First-principles data

orthorhombic Pt1 Ti1 Zn1 in Cmcm, keeping the HfPtZn lattice by PBEsol+DMFT -> Sommerfeld coefficient γ 5.082 mJ/(mol K²)
monoclinic Mn1 Pd1 Te3 in Pm by r2SCAN+rVV10 -> energy above the hull (EAH) 144 meV atom⁻¹, cohesion energy 3.38 eV per atom, density of states at the Fermi level 0.41 per eV per atom, Sommerfeld parameter γ from the bare DOS at E_F 4.85 mJ/(mol K²), density 7.08 g cm⁻³, formation energy with SOC -0.290 eV per atom
trigonal cobalt ditelluride in P-3m1 by Eliashberg theory (on r2SCAN's linear response, with PBEsol's spin-orbit correction) -> r2SCAN electronic specific heat coefficient γ, including any spin-orbit correction 4.78 mJ/(mol K²), r2SCAN superconducting critical temperature from the anisotropic Eliashberg equations with any spin–orbit coupling (SOC) correction applied 0.8 K, electron-phonon coupling parameter λ_el-ph 0.49, superconducting transition temperature from isotropic Eliashberg theory 0.7 K, intrinsic London penetration depth from r²SCAN, with any correction for spin-orbit coupling 58 nm, clean-limit coherence length (r2SCAN, with any SOC correction) 790 nm [experiment: CoTe2 (Pnnm): Sommerfeld coefficient 12.45 mJ/(mol K²) (below 7 K, from the heat capacity, on a single crystal)]
Heusler VCo2Ga, (110) slab, d_slab = 4.0 Å by PBEsol+DMFT -> Sommerfeld coefficient γ 18.092 mJ/(mol K²)
monoclinic Au2 O1 Y4 in P21/m by r2SCAN meta-GGA -> energy above the hull (EAH) 60 meV atom⁻¹, cohesion energy 5.19 eV per atom, density of states at the Fermi level 0.92 per eV per atom, Sommerfeld parameter γ from the bare DOS at E_F 15.26 mJ/(mol K²), density 7.41 g cm⁻³, formation energy with SOC -1.481 eV per atom
tetragonal Si1 Zr3 in P42/n by r2SCAN meta-GGA -> Cv (T = 50 K) 25.2 J/(mol K), Cv (T = 100 K) 59.6 J/(mol K), Cv (T = 200 K) 85.2 J/(mol K), Cv (T = 298 K) 92.4 J/(mol K), Cv (T = 600 K) 98.0 J/(mol K), Cv (T = 1000 K) 99.2 J/(mol K)
tetragonal Cd1 Mg2 S4 Zn1 in I-42m by harmonic phonons in HSE06 (as a correction to r2SCAN's) -> S_vib (298 K, HSE06) 231.2 J/(mol K), isochoric phonon heat capacity at 298 K (harmonic, HSE06 hybrid functional) 178.4 J/(mol K), upper-to-lower edge frequency ratio of the lowest phonon band gap (HSE06, 1 if no gap) 1.06, maximum HSE06 phonon frequency at Γ (no NAC) 343 cm⁻¹, minimum phonon frequency ω_min from the HSE06 hybrid functional (negative if imaginary, otherwise 0) 0 cm⁻¹, lowest zone-center optical phonon frequency (HSE06, imaginary shown as negative) 81 cm⁻¹
Fe6AlSnC2 in Fm-3m by PBEsol+DMFT -> Sommerfeld coefficient γ 117.6 mJ/(mol K²)
orthorhombic Al2 In1 Ir2 Ni1 Ti3 in Amm2 by r2SCAN meta-GGA -> energy above the hull (EAH) 30 meV atom⁻¹, cohesion energy 5.49 eV per atom, density of states at the Fermi level 0.19 per eV per atom, Sommerfeld parameter γ from the bare DOS at E_F 4.05 mJ/(mol K²), density 9.11 g cm⁻³, formation energy with SOC -0.757 eV per atom
orthorhombic H1 K3 Mo1 O1 S4 in Pmn21 by r2SCAN+rVV10 -> vibrational entropy S_vib at T = 50 K 44 J/(mol K), vibrational entropy S_vib at T = 100 K 121 J/(mol K), vibrational entropy S_vib at T = 200 K 239 J/(mol K), vibrational entropy S_vib at T = 298 K 321 J/(mol K), vibrational entropy S_vib at T = 600 K 478 J/(mol K), vibrational entropy S_vib at T = 1000 K 600 J/(mol K)
rhombohedral Ag1 Au2 In2 Ni1 in R3m by PBEsol+DMFT -> Sommerfeld coefficient γ 11.412 mJ/(mol K²)
Rh5Zn4Ge in P4/mmm by r2SCAN meta-GGA -> energy above the hull (EAH) 60 meV atom⁻¹, cohesion energy 4.18 eV per atom, density of states at the Fermi level 0.33 per eV per atom, Sommerfeld parameter γ from the bare DOS at E_F 7.9 mJ/(mol K²), density 10.53 g cm⁻³
La3OsSi2 in Pnma by a learned potential, harmonic, on a structure that the potential relaxed and DFT didn't -> upper edge divided by lower edge of the lowest-frequency gap in the phonon spectrum computed with a machine-learning force field (1 without a gap) 1.53, ZPE (MLIP) 26.8 meV atom⁻¹, vibrational entropy at 298 K from a machine-learning potential 233.4 J/(mol K)
PdCu5Au4 in P4/mmm by r2SCAN meta-GGA -> energy above the hull (EAH) 17 meV atom⁻¹, cohesion energy 3.80 eV per atom, density of states at the Fermi level 0.27 per eV per atom, Sommerfeld parameter γ from the bare DOS at E_F 6.4 mJ/(mol K²), density 14.12 g cm⁻³, formation energy with SOC -0.086 eV per atom
HfCoAs in Pnma by PBEsol+DMFT -> Sommerfeld coefficient γ 0.609 mJ/(mol K²)
hexagonal Au7 Ga3 in P63mc by r2SCAN meta-GGA -> energy above the hull (EAH) 27 meV atom⁻¹, cohesion energy 3.36 eV per atom, density of states at the Fermi level 0.29 per eV per atom, Sommerfeld parameter γ from the bare DOS at E_F 6.8 mJ/(mol K²), density 14.69 g cm⁻³, formation energy with SOC -0.117 eV per atom